First-principles data

MgAgAs-type LuNiSb by PBEsol -> lowest optical-branch frequency at the BZ center (negative for an imaginary mode) 161.1 cm-1, mean linear thermal expansivity at 300 K 10.28 ppm/°C, macroscopic Grüneisen parameter at 300 K 1.647, isobaric heat capacity at 300 K 72.69 J/(mol K), entropy at 298.15 K 107.07 J/(mol K)
GaGeHSr (space group #156) by PET-OMAD-S (machine-learned potential) -> lowest optical-branch frequency at the BZ center (negative for an imaginary mode) 112.5 cm-1, mean linear thermal expansivity at 300 K 20.95 ppm/°C, linear thermal expansion coefficient perpendicular to the c axis at 300 K 6.038 ppm/°C, α_c at 300 K 50.78 ppm/°C, macroscopic Grüneisen parameter at 300 K 1.646, isobaric heat capacity at 300 K 80.24 J/(mol K)
ordered Cd0.5Zn0.5S (space group #115) by PBEsol -> lowest optical-branch frequency at the BZ center (negative for an imaginary mode) 47.71 cm-1, mean linear thermal expansivity at 300 K 5.432 ppm/°C, macroscopic Grüneisen parameter at 300 K 0.649, isobaric heat capacity at 300 K 45.86 J/(mol K), entropy at 298.15 K 65.94 J/(mol K)
A15 trimolybdenum silicide (Mo3Si) by PET-OMAD-S (machine-learned potential) -> lowest optical-branch frequency at the BZ center (negative for an imaginary mode) 148.6 cm-1, mean linear thermal expansivity at 300 K 5.587 ppm/°C, macroscopic Grüneisen parameter at 300 K 1.609, isobaric heat capacity at 300 K 89.92 J/(mol K), entropy at 298.15 K 97.96 J/(mol K); vs measured: linear thermal expansion coefficient = 6.6 10⁻⁶/K (cubic, single crystal, 293 to 1073 K), heat capacity = 22.23 cal/(mol K) (298 K), standard entropy = 106.3 J/(mol K) (single crystal, 298 K)
Ag2ZnZr (space group #225) by PBEsol -> lowest optical-branch frequency at the BZ center (negative for an imaginary mode) 114.2 cm-1, mean linear thermal expansivity at 300 K 13.56 ppm/°C, macroscopic Grüneisen parameter at 300 K 2.156, isobaric heat capacity at 300 K 100.20 J/(mol K), entropy at 298.15 K 167.88 J/(mol K)
MgS3Si (space group #148) by PET-OMAD-S (machine-learned potential) -> lowest optical-branch frequency at the BZ center (negative for an imaginary mode) 149.6 cm-1, mean linear thermal expansivity at 300 K 9.855 ppm/°C, macroscopic Grüneisen parameter at 300 K 1.228, isobaric heat capacity at 300 K 108.50 J/(mol K), entropy at 298.15 K 111.80 J/(mol K)
antifluorite Rb2Se (space group Fm-3m) by PET-OMAD-S (machine-learned potential) -> lowest optical-branch frequency at the BZ center (negative for an imaginary mode) 77.24 cm-1, mean linear thermal expansivity at 300 K 22.47 ppm/°C, macroscopic Grüneisen parameter at 300 K 1.042, isobaric heat capacity at 300 K 75.54 J/(mol K), entropy at 298.15 K 159.66 J/(mol K); vs measured: heat capacity = 74.7 J/(mol K) (298.15 K)
L12 AuCu3 (space group Pm-3m) by PBEsol -> lowest optical-branch frequency at the BZ center (negative for an imaginary mode) 126.6 cm-1, mean linear thermal expansivity at 300 K 13.66 ppm/°C, macroscopic Grüneisen parameter at 300 K 2.254, isobaric heat capacity at 300 K 98.60 J/(mol K), entropy at 298.15 K 142.88 J/(mol K); vs measured: linear thermal expansion coefficient = 15.9 10⁻⁶/K (Cu3Au I, ordered, 293 K), heat capacity = 24.5 J/(mol K) for Cu0.75Au0.25 (298.15 K, isothermal calorimetry), standard entropy = 37.15 J/(mol K) for Cu0.75Au0.25 (S(298.15 K) - S(0) from isothermal calorimetry)
BaFe2P2 (space group #139) by PBEsol -> lowest optical-branch frequency at the BZ center (negative for an imaginary mode) 105.3 cm-1, mean linear thermal expansivity at 300 K 8.774 ppm/°C, macroscopic Grüneisen parameter at 300 K 1.194, isobaric heat capacity at 300 K 110.45 J/(mol K), entropy at 298.15 K 129.60 J/(mol K)
ScYAlN3 (space group P3m1) by PET-OMAD-S (machine-learned potential) -> lowest optical-branch frequency at the BZ center (negative for an imaginary mode) 142.0 cm-1, mean linear thermal expansivity at 300 K 9.068 ppm/°C, linear thermal expansion coefficient perpendicular to the c axis at 300 K 10.10 ppm/°C, α_c at 300 K 6.997 ppm/°C, macroscopic Grüneisen parameter at 300 K 1.875, isobaric heat capacity at 300 K 116.82 J/(mol K)
antifluorite lithium selenide (Li2Se) by PET-OMAD-S (machine-learned potential) -> lowest optical-branch frequency at the BZ center (negative for an imaginary mode) 280.1 cm-1, mean linear thermal expansivity at 300 K 25.56 ppm/°C, macroscopic Grüneisen parameter at 300 K 1.262, isobaric heat capacity at 300 K 67.38 J/(mol K), entropy at 298.15 K 76.95 J/(mol K); vs measured: heat capacity = 71.47 J/(mol K) (298.15 K), standard entropy = 71.2 J/(mol K) (298 K)
zinc germanium nitride (ZnGeN2) (space group #166) by PET-OMAD-S (machine-learned potential) -> lowest optical-branch frequency at the BZ center (negative for an imaginary mode) 102.7 cm-1, mean linear thermal expansivity at 300 K 11.10 ppm/°C, linear thermal expansion coefficient perpendicular to the c axis at 300 K 10.56 ppm/°C, α_c at 300 K 12.20 ppm/°C, macroscopic Grüneisen parameter at 300 K 2.039, isobaric heat capacity at 300 K 80.52 J/(mol K)
Al3Mo2 (space group #139) by PBEsol -> lowest optical-branch frequency at the BZ center (negative for an imaginary mode) 143.8 cm-1, mean linear thermal expansivity at 300 K 7.747 ppm/°C, macroscopic Grüneisen parameter at 300 K 1.426, isobaric heat capacity at 300 K 114.30 J/(mol K), entropy at 298.15 K 129.10 J/(mol K)
chalcopyrite silver aluminum telluride (AgAlTe2) by PBEsol -> lowest optical-branch frequency at the BZ center (negative for an imaginary mode) 32.45 cm-1, mean linear thermal expansivity at 300 K 5.455 ppm/°C, macroscopic Grüneisen parameter at 300 K 0.625, isobaric heat capacity at 300 K 94.68 J/(mol K), entropy at 298.15 K 166.32 J/(mol K)
4H-zinc sulfide (ZnS) by PET-OMAD-S (machine-learned potential) -> lowest optical-branch frequency at the BZ center (negative for an imaginary mode) 55.92 cm-1, mean linear thermal expansivity at 300 K 6.777 ppm/°C, linear thermal expansion coefficient perpendicular to the c axis at 300 K 6.753 ppm/°C, α_c at 300 K 6.825 ppm/°C, macroscopic Grüneisen parameter at 300 K 0.794, isobaric heat capacity at 300 K 45.24 J/(mol K); vs measured: ZnS (hexagonal, P63mc): linear thermal expansion coefficient = 6.5 10⁻⁶/K (in the basal plane), linear thermal expansion coefficient = 4.6 10⁻⁶/K (along c); ZnS (phase not stated): linear thermal expansion coefficient = 6.6 10⁻⁶/K (Kodak Irtran 2); ZnS (sphalerite, F-43m): heat capacity = 11 cal/(mol K) (298 K); ZnS (zincblende, F-43m): Grüneisen parameter = -0.14 (low-temperature limit, from thermal expansion)
Mo3Nb (space group #65) by PET-OMAD-S (machine-learned potential) -> lowest optical-branch frequency at the BZ center (negative for an imaginary mode) 107.6 cm-1, mean linear thermal expansivity at 300 K 5.300 ppm/°C, macroscopic Grüneisen parameter at 300 K 1.500, isobaric heat capacity at 300 K 93.80 J/(mol K), entropy at 298.15 K 117.52 J/(mol K)
CsTe2Y (space group #166) by PBEsol -> lowest optical-branch frequency at the BZ center (negative for an imaginary mode) 54.04 cm-1, mean linear thermal expansivity at 300 K 16.18 ppm/°C, linear thermal expansion coefficient perpendicular to the c axis at 300 K 14.05 ppm/°C, α_c at 300 K 20.44 ppm/°C, macroscopic Grüneisen parameter at 300 K 1.329, isobaric heat capacity at 300 K 99.80 J/(mol K)
hcp yttrium (Y) (space group #194) by PBEsol -> lowest optical-branch frequency at the BZ center (negative for an imaginary mode) 89.75 cm-1, mean linear thermal expansivity at 300 K 7.269 ppm/°C, macroscopic Grüneisen parameter at 300 K 0.677, isobaric heat capacity at 300 K 25.75 J/(mol K), entropy at 298.15 K 44.47 J/(mol K); vs measured: linear thermal expansion coefficient = 10.6 10⁻⁶/K (hcp, 298 K), Grüneisen parameter = 1, heat capacity = 26.7 J/(mol K) (α, 300 K), standard entropy = 10.62 cal/(mol K) (SOL-A, 298 K)
GaIn2N3 (space group #164) by PET-OMAD-S (machine-learned potential) -> lowest optical-branch frequency at the BZ center (negative for an imaginary mode) 107.6 cm-1, mean linear thermal expansivity at 300 K 14.69 ppm/°C, linear thermal expansion coefficient perpendicular to the c axis at 300 K 15.12 ppm/°C, α_c at 300 K 13.82 ppm/°C, macroscopic Grüneisen parameter at 300 K 2.621, isobaric heat capacity at 300 K 131.40 J/(mol K)
tantalum phosphide (TaP) (space group #109), 4 GPa by PET-OMAD-S (machine-learned potential) -> lowest optical-branch frequency at the BZ center (negative for an imaginary mode) 138.7 cm-1, mean linear thermal expansivity at 300 K 5.632 ppm/°C, macroscopic Grüneisen parameter at 300 K 1.555, isobaric heat capacity at 300 K 43.32 J/(mol K), entropy at 298.15 K 48.88 J/(mol K)
rhombohedral Al4C3 (space group R-3m), at 5 GPa by PBEsol -> lowest optical-branch frequency at the BZ center (negative for an imaginary mode) 166.9 cm-1, mean linear thermal expansivity at 300 K 4.922 ppm/°C, linear thermal expansion coefficient perpendicular to the c axis at 300 K 4.460 ppm/°C, α_c at 300 K 5.847 ppm/°C, macroscopic Grüneisen parameter at 300 K 1.130, isobaric heat capacity at 300 K 114.10 J/(mol K); vs measured: Al4C3 (R-3m) at ambient pressure: heat capacity = 116.1 J/(mol K) (298.15 K)
CuLi2Sb (space group #194) by PBEsol -> lowest optical-branch frequency at the BZ center (negative for an imaginary mode) 18.92 cm-1, mean linear thermal expansivity at 300 K 16.37 ppm/°C, macroscopic Grüneisen parameter at 300 K 1.005, isobaric heat capacity at 300 K 92.24 J/(mol K), entropy at 298.15 K 125.64 J/(mol K)
AlBNSb (space group R3m) by PET-OMAD-S (machine-learned potential) -> lowest optical-branch frequency at the BZ center (negative for an imaginary mode) 113.3 cm-1, mean linear thermal expansivity at 300 K 4.481 ppm/°C, linear thermal expansion coefficient perpendicular to the c axis at 300 K 2.470 ppm/°C, α_c at 300 K 8.504 ppm/°C, macroscopic Grüneisen parameter at 300 K 0.787, isobaric heat capacity at 300 K 72.80 J/(mol K)
fluorite-type F2Pb by PBEsol -> lowest optical-branch frequency at the BZ center (negative for an imaginary mode) 113.6 cm-1, mean linear thermal expansivity at 300 K 25.84 ppm/°C, macroscopic Grüneisen parameter at 300 K 2.613, isobaric heat capacity at 300 K 75.12 J/(mol K), entropy at 298.15 K 110.67 J/(mol K); vs measured: linear thermal expansion coefficient = 29 10⁻⁶/K (β, 300 K), Grüneisen parameter = 2.08 (fluorite, thermal expansion data), heat capacity = 17.75 cal/(mol K) (β, 298 K), standard entropy = 114.43 J/(mol K) (beta)